Compound; Symmetry; System; lab value; Functional; Remark; Result
La2GaSe; Cmcm, #63; -; -; r²SCAN+rVV10; -; "C11 105 GPa; C12 40.1 GPa; C13 54.3 GPa; C22 113 GPa; C23 32.1 GPa; C33 106 GPa"
Hg3SeS2; Cc, #9; -; -; r²SCAN+rVV10; -; N(E_F) with SOC 0.006 per eV per atom
TaSi2 (10-10)/CaMoO4 (112) junction; -; -; -; r²SCAN+rVV10; this method failed a lab check: work of separation; W_sep 1.27 J m-2
SiNH glass (atomic ratio Si:N:H = 32:38:30, ρ = 2.687 g/cm³); -; -; -; r²SCAN+rVV10; a learned potential made the glass; "Young's modulus E 183 GPa; mean bond length 1.755 Å; formation energy -0.690 eV/atom; hydrostatic pressure P 5.2 GPa"
Mg14ZnCoO16; Pmmm; -; -; r²SCAN+U; -; maximum spin moment within an atomic sphere 2.58 Bohr magnetons
CaIn; I4/mmm; -; -; DFT (r2SCAN); -; highest phonon energy ħω_max 25 meV
Cs4Mg3CdF12; R-3m, #166; -; -; DFT (r2SCAN); -; average volume per atom 16.6 Å^3/atom
YSbO4; P21/c; -; -; DFT (r2SCAN); elastically unstable; C46 -0.4 GPa
MnPd2Pt8; C2/m, #12; -; -; DFT (r2SCAN); -; "C11 325 GPa; C12 209 GPa; C13 173 GPa; C22 311 GPa; C23 204 GPa; C33 329 GPa"
OsOCl2; Immm, #71; -; -; hybrid DFT (HSE06); -; "optical dielectric constant 13.1; optical index n 3.61; refractive index anisotropy (Δn) 3.498; below-gap reflectance 0.321; α_e 13.9 Å³ per formula unit"
YbAgSn; P-6m2, #187; -; -; DFT (r2SCAN); -; "unscreened plasma energy of the conduction electrons 2.03 eV; minimum unscreened ħω_p over polarizations 1.73 eV; lowest volume plasmon energy E_p 12.90 eV; solar absorptance α_s (opaque) 46 %; visible light transmission (VLT) through a 10 nm film 19 %; hyperbolic bandwidth 0.00 eV"
C10H16Br4Se; C2/c, #15; -; -; r²SCAN+rVV10; -; electron effective mass 32.00 m₀
NaLi2Se9; Imm2, #44; -; -; LAK; -; density of states N(E) averaged over approximately E_F ± 0.4 eV 0.275 states/eV per atom
ordered AlP0.4As0.6; Imm2, #44; using the Ga5P2As3 cell parameters; -; DFT (r2SCAN); -; "nearest-neighbor distance averaged over all atoms 2.393 Å; Al-site bond length averaged over the 4 nearest neighbours 2.416 Å"
CuHg2GaSe4; I-4, #82; -; -; DFT (r2SCAN); -; lowest zone-centre optic mode frequency (negative when imaginary) 28.71 cm-1
InSbTeO6; P312, #149; -; -; DFT-PBEsol; doubtful; "mean clamped-ion dielectric constant 5.702; mean long-wavelength refractive index 2.388"
NbCu2; Immm; -; -; DFT (r2SCAN); doubtful; "density of states N(E) averaged over approximately E_F ± 0.2 eV 0.479 states/eV per atom; ⟨v_F⟩ 4.088 10⁵ m/s"
SnNbMoS6; P3m1, #156; -; -; hybrid DFT (HSE06); -; computed energy band gap 0.00 eV
Zr3AgO; Cmcm, #63; -; -; DFT (r2SCAN); -; "zirconium 4d occupation number per atom 3.0; occupied Zr 4d band centre relative to E_F -1.98 eV; silver 4d occupation number per atom 9.6; occupied Ag 4d band centre relative to E_F -5.54 eV; oxygen 2p occupation number per atom 4.8; occupied O 2p band centre relative to E_F -7.36 eV"
Rb3TiF7; P4/mbm, #127; -; volume 18.28 Å³/atom (diffraction); DFT (r2SCAN); -; average volume per atom 17.6 Å^3/atom
cubic rubidium borohydride; F-43m, #216; -; -; r²SCAN0; -; computed min. direct gap 8.40 eV
cesium dihydrogen phosphate; P21/m, #11; -; -; DFT (r2SCAN); -; atomization energy per atom 4.47 eV/atom
La3Ti2O4N3; I-4m2, #119; -; -; DFT (r2SCAN); -; "dE_g/dP -4.3 meV/GPa; computed hydrostatic deformation potential of the gap (dE_g/dlnV) 0.79 eV; computed volume deformation potential of the minimum direct band gap 0.79 eV; K 185 GPa"
Au3InGaSb; P21/m, #11; -; -; DFT (r2SCAN); -; "gold 5d occupation number per atom 9.6; occupied Au 5d band centre relative to E_F -5.10 eV; indium 5s occupation number per atom 1.4; occupied In 5s band centre relative to E_F -5.40 eV; indium 5p occupation number per atom 2.0; occupied In 5p band centre relative to E_F -3.82 eV"